Calculated properties

According to r²SCAN, tetragonal VTaSi in P4/nmm has a colour parameter L* of 79, a CIELAB a* of -2, a b* (CIELAB color) of 2 and a CIELAB chroma C* of 2. According to r²SCAN, orthorhombic Ga<sub>2</sub>Au<sub>3</sub>La<sub>2</sub> in Cmcm has a hyperbolic bandwidth of 0.00 eV and an average imaginary part of the interband relative permittivity (800–2500 nm) of 40. At the r²SCAN with HSE06 band edges level, Cl<sub>O</sub> in triclinic Ti<sub>2</sub>O<sub>9</sub>P<sub>2</sub> in P-1 (site 2i at 0.13 0.78 0.98, in the growth that favours it most) (remark: further charges may be stable) shows a formation energy ΔE<sub>f</sub> with the Fermi level at the center of the bandgap of -0.08 eV. According to r²SCAN, Mg6Ga5Al in Immm has a 450 nm reflectance of 78 %, a 550 nm reflectance of 71 %, a 633 nm reflectance of 74 % and a 650 nm reflectance of 75 %. According to r²SCAN with HSE06 band edges, Si on C's site in 15R-SiC in R3m (site 3a at 0 0 0.05) has a spectral width of the emission at T = 300 K (e⁻ capture, initial q = +1) of 0.37 eV. According to GGA-PBEsol, tetragonal NbCs<sub>3</sub>O<sub>8</sub> in I-42m has a formation energy from the elements of -1.48 eV per atom. At the r²SCAN with HSE06 band edges level, H<sub>i</sub> in monoclinic Mg<sub>6</sub>SeS<sub>5</sub> in C2/m shows a number of unpaired electrons (q = +1) of 0.00, a number of unpaired electrons (q = 0) of 1 and a number of unpaired electrons (q = -1) of 0.00. According to r²SCAN, orthorhombic BiNb<sub>2</sub>Ti in Cmcm has a N(E<sub>F</sub>) with SOC of 0.76 per eV per atom. According to r²SCAN+rVV10 with HSE06 band edges, AlSb(100) on top of NdOBr(001) (remark: 4f levels left out) has a ΔE<sub>v</sub> (AlSb relative to NdOBr) of 2.80 eV and a ΔE<sub>c</sub> (AlSb relative to NdOBr) of -1.14 eV. According to r²SCAN, tetragonal AuAgRh<sub>2</sub>Ba<sub>4</sub>N<sub>2</sub> in I4/mmm has a B<sub>0</sub> of 63 GPa. At the r²SCAN with HSE06 band edges level, Sb<sub>Sn</sub> in NASICON-type RbSn<sub>2</sub>P<sub>3</sub>O<sub>12</sub> (site 6c at 0 0 0.34) shows a transition level ε(+/−) measured from the VBM of 3.88 eV and a transition level ε(+/−) measured down from the CBM of 1.82 eV. According to r²SCAN, orthorhombic PdKRbBr<sub>4</sub> in Pmmm (+2.25% shear strain between [001] and [100]) has a lowest zone-center optical phonon frequency (negative if imaginary) of 49.27 cm^-1, an orientationally averaged electronic relative permittivity ε<sub>r</sub>,∞ of 2.895 and an isotropically averaged refractive index n(λ → ∞) of 1.702. According to r²SCAN, AlMoB MAB phase in Cmcm has an average Mo Bader charge of -0.24 e, an average Al Bader charge of 1.19 e and an average B Bader charge of -0.95 e. At the PBEsol+DMFT level, orthorhombic RuScK<sub>2</sub>O<sub>6</sub> in Amm2 shows a highest long-lived on-site d-electron moment in the paramagnetic (PM) phase of 0.398 μ_B, a highest instantaneous on-site magnetic moment of the d electrons of 1.692 μ_B and a quasi-particle mass in units of the bare band mass of 1.076. According to r²SCAN, Sr4WN4Cl2 in P21/m has an average Sr Bader charge of 1.54 e, an average W Bader charge of 2.25 e, an average N Bader charge of -1.68 e and an average Cl Bader charge of -0.86 e. In the lab, unstrained Fe3Sn (P63/mmc) shows a volume of 13.98 Å³/atom (diffraction). At the GGA-PBEsol level, D019 Fe3Sn in P63/mmc (-1% uniaxial strain along [1-100]) shows an atomic volume of 13.1 Å³/atom. At the r²SCAN shifted to the HSE06 gap + spin-orbit coupling level, BiSbO3 in C2/c shows a calculated absorption threshold measured from the band-gap energy of 0.14 eV, a direct absorption onset at α = 10 μm⁻¹ of 3.12 eV, a direct contribution to the absorption coefficient at 589 nm of 0.00 per μm and an ideal solar conversion efficiency of a 0.5 micron thick PV cell without phonon-assisted absorption of 8.2 %. At the r²SCAN level, tetragonal In<sub>4</sub>Pd<sub>15</sub>Zr in P4/mmm shows a real part of the dielectric function at 633 nm of -8.0 and an imaginary part of the dielectric function at 633 nm of 34. At the r²SCAN+rVV10 level, C32H18F20O6U in P-1 shows a calculated minimum direct band gap of 1.03 eV and a calculated band-gap energy (incl. SOC) of 0.90 eV. According to r²SCAN, orthorhombic Au<sub>6</sub>Cu<sub>5</sub>Ge in Cmmm has an average imaginary part of the interband relative permittivity (800–2500 nm) of 43. At the GGA-PBEsol level, the (101) surface of NbMoN in P4/nmm (11.4 Å film) shows an E<sub>surf</sub> of 3.42 J/m². According to r²SCAN, the (10-10) face of trigonal Al<sub>2</sub>Ti<sub>4</sub>CN in P-3m1 (terminated by Al (out of Ti<sub>2</sub>Al) over 2 Ti (out of Ti<sub>2</sub>Al) and CN) has an average surface stress (f<sub>xx</sub> + f<sub>yy</sub>)/2 (positive in tension) of 1.4 N/m. According to r²SCAN, orthorhombic Os<sub>2</sub>Tl<sub>3</sub>NaO<sub>9</sub> in Cmcm has a minimum osmium–oxygen bond distance d<sub>min</sub> of 1.77 Å, a minimum sodium–oxygen bond distance d<sub>min</sub> of 2.34 Å and a minimum thallium–oxygen bond distance d<sub>min</sub> of 2.89 Å. At the HSE06 + spin-orbit coupling level, electrons in Rb2P2S6 in Immm shows a highest power factor normalised by the relaxation time at 300 K of 11 ×10¹⁰ W/(m K² s), a highest power factor normalised by the relaxation time at 600 K of 22 ×10¹⁰ W/(m K² s) and a highest power factor normalised by the relaxation time at 900 K of 28 ×10¹⁰ W/(m K² s).